Compound; Space group; Case; Functional; Remark; Volume [Å3/atom]; measured
monoclinic WP2; -; +1.5% uniaxial strain along [100]; HSEsol; -; 14.3; unstrained WP2 (C2/m): volume = 14.60 Å³/atom (diffraction)
Na4CoO4; P-1; -; r²SCAN+U; -; 13.5; -
Ba2Cu3; R-3m; -; PBEsol; -; 27.2; -
CaZnBiH; P3m1; -; HSE06; -; 21.0; -
Fr2AgPuBr6; Fm-3m; -; r²SCAN+U; -; 37.5; -
Ca2LuPt7P3; I-4m2, No. 119; -; r²SCAN+SOC; -; 17.3; -
TiNbMo6; P4/mmm, No. 123; -; r2SCAN; -; 15.8; -
B2 CoGa; Pm-3m; -; LAK; -; 12.0; volume = 11.98 Å³/atom (diffraction)
K2NbBiO6; Fm-3m, No. 225; -; vdW-DF3-opt1; -; 13.6; -
Pt2GaSe5F; C2/m, No. 12; -; r²SCAN+rVV10; -; 21.2; -
BaSr4Au2O8; I4/mmm; -; r2SCAN; -; 15.6; -
SbN9; R-3, No. 148; at 2 GPa; PET-OMat-S+D3(BJ) (machine-learned potential); -; 13.3; -
Sc2Pt2SnTe; P-4m2, No. 115; -; r²SCAN+rVV10; -; 21.4; -
K3(CO3)F; R-3c, No. 167; -; r2SCAN; -; 16.0; volume = 16.27 Å³/atom (diffraction)
Ti3Rh; Fm-3m, No. 225; -; r2SCAN; not the ground state; 15.7; -
HfCoPt2; P4/mmm, No. 123; -; r2SCAN; -; 15.1; -
C5H13Cl3N2Zn; P2_1, No. 4; -; r²SCAN+rVV10; -; 10.6; volume = 11.21 Å³/atom (293 K, diffraction)
L12 Mn3Ir; Pm-3m; -; rVV10; -; 12.7; -
MgNiC2; P4/nmm, No. 129; -; PET-OMat-S (machine-learned potential); -; 10.5; -
CsKS; P4_2/mmc, No. 131; -; LDA; -; 36.4; -
Pb3HgSeTe3; Amm2, No. 38; -; r2SCAN; -; 33.7; -
Li4CoSiO6; C2; -; r²SCAN+U; -; 7.8; -
Zr3GeO8; I-42m; -; HSE06; -; 10.9; volume = 10.91 Å³/atom (diffraction)
Rb3Cu2F7; I4/mmm, No. 139; -; r²SCAN+U; -; 15.5; -
RuPdNi2B2; Fmm2; -1.6% biaxial strain in the (010) plane; PBEsol; -; 9.8; -
CaPd2Sn; P4/mmm, No. 123; -; PBEsol; -; 18.6; -
ZrTi3V2C6; C2/m, No. 12; -; r2SCAN; -; 10.2; -
Cs2HoLuS4; P-3m1, No. 164; -; r²SCAN+rVV10; -; 27.7; -
Mn4CP; I422; -; MS-B86bl; -; 10.4; -
Cr(NH3)F3; Aem2, No. 39; -; r²SCAN+U+rVV10; -; 8.9; -
zinc-blende ZnSe; F-43m; +2.25% uniaxial strain along [110]; PBEsol; -; 22.5; unstrained ZnSe (F-43m): volume = 22.76 Å³/atom (diffraction)
LuPtP; Amm2, No. 38; -; r2SCAN; -; 18.2; -